DFT results

Mg6Ga5Al (Immm)
functional: r²SCAN
ε″ (interband, 3 eV): 13
ε″ (interband, 5 eV): 1.9

Y2Pd9Sb (P4/mmm, No. 123)
functional: r²SCAN
bulk modulus: 146 GPa

PtPd2Al (Fmmm), Pb substituting for Al, 1 in 8
functional: GGA-PBEsol
DOS within ~0.4 eV of EF: 0.579 states/eV per atom

La3Au3Sb4 (I-43d, No. 220), temperature: 900, carriers: holes, doping: 19
functional: AMSET, without screening, in r2SCAN with spin-orbit coupling
p-type carrier mobility at 900 K computed with AMSET: 15 cm²/Vs
S (AMSET, p = 10¹⁹ cm⁻³, T = 900 K): 417 μV K⁻¹
AMSET-calculated p-type power factor maximized over carrier concentration at 900 K: 38.4 μW/(cm K²)

Al4CO4 (Cmc2_1, No. 36), carbon self-interstitial (C(i))
functional: HSE
(-1/-2) defect level above the top of the valence band: 4.68 eV
(-1/-2) defect level below the bottom of the conduction band: 0.51 eV

EuPdIn2 (Cmcm, No. 63)
functional: r²SCAN
density of states at the Fermi level: 0.59 per eV per atom

CsCaBiCl6 (P312, No. 149)
functional: r2SCAN+rVV10
hull distance: 38 meV atom⁻¹
E_coh: 3.51 eV atom⁻¹
density: 3.04 g/cc
formation energy per atom including spin-orbit coupling: -1.966 eV atom⁻¹

SrTiIrO6 (P312, No. 149)
functional: r²SCAN
formation energy: -2.20 eV atom⁻¹

Ba2SeS (R-3m, No. 166), nitrogen dopant on a selenium site (N(Se)), Δμ at the growth limit of lowest defect ΔHf
functional: r2SCAN+rVV10 with HSE06 band edges
midgap formation energy: 1.61 eV

Sc2Co2Sn (C2/c, No. 15)
functional: r²SCAN
3d-projected local density of states at the Fermi level per eV per scandium atom: 0.41
3d-projected local density of states at the Fermi level per eV per cobalt atom: 0.44
5s-projected local density of states at the Fermi level per eV per tin atom: 0.014
5p-projected local density of states at the Fermi level per eV per tin atom: 0.25

MgCo2F6 (R3)
functional: r2SCAN+U
valence-band separation Ev1 − Ev2 within the VBM spin channel: 0.00 eV

Ti5O(311) slab (C2/c, No. 15)
functional: r²SCAN
electron work function: 3.94 eV

γ-LiAlO2
functional: r²SCAN
atomic volume: 10.4 Å³ per atom
observed: volume 10.43 Å³/atom (345 K, diffraction)

TlNpS2F (P2_1/m, No. 11)
functional: r2SCAN+rVV10
Np 5f orbital occupancy per atom: 3.9
band center ε_5f − E_VBM of occupied Np states: -0.78 eV
S 3p orbital occupancy per atom: 4.5
band center ε_3p − E_VBM of occupied S states: -1.99 eV
F 2p orbital occupancy per atom: 5.4
band center ε_2p − E_VBM of occupied F states: -4.96 eV

Zn2BeTe3 (Cc)
functional: r2SCAN+rVV10
modulus of rigidity (G): 30 GPa
tensile modulus: 76 GPa

Ti6Ga2P (P-62m, No. 189)
functional: GGA-PBEsol
DOS within ~0.2 eV of EF: 0.835 states/eV per atom